First-principles data

Task: estimate the PBEsol ΔSCF, scaled to measurement result for SrHI [P4/nmm].
Answer: energy of Ce³⁺'s lowest 4f-5d absorption 2.98 eV and energy of Ce³⁺'s 5d-4f emission 2.49 eV